Computed values

[PBEsol] MgZnO2 (P-6m2), -1% strain applied along the [1-100] axis: lowest optical phonon at the zone centre (negative if imaginary) = 194.7 cm⁻¹
[r²SCAN] AcPdGe3 (I4mm): energy of formation = -0.70 eV per atom
[r²SCAN0] BeCO3 (C222_1): net moment = 0.00 μB per atom
[r²SCAN] CaTe3 (Im-3m): least plasma energy over polarisations = 7.39 eV, share of sunlight that a flat surface absorbs = 14 %, plasmonic quality −ε1/ε2 at 633 nm = 10.54, reflectance at 633 nm = 95 %, transmittance of daylight through a film 10 nm thick = 80 %
[r²SCAN's bands fitted to HSE06's (with spin-orbit coupling)] Li2CoRhS4 (P2/m), temperature: 300, bands: hse06, carriers: holes, doping: 19: band gap of the bands used, in HSE06 with spin-orbit coupling = 1.83 eV
[r²SCAN] B1 RbCl: volume = 35.8 Å³ per atom [experiment: volume 35.60 Å³/atom (diffraction)]
[LDA] GeSiC2 (P-6m2), uniaxial [1-100] strain of -3%, laterally clamped: computed smallest direct gap = 1.496 eV
[RPBE+U] TiSi2O6 (C222): computed smallest direct gap = 4.630 eV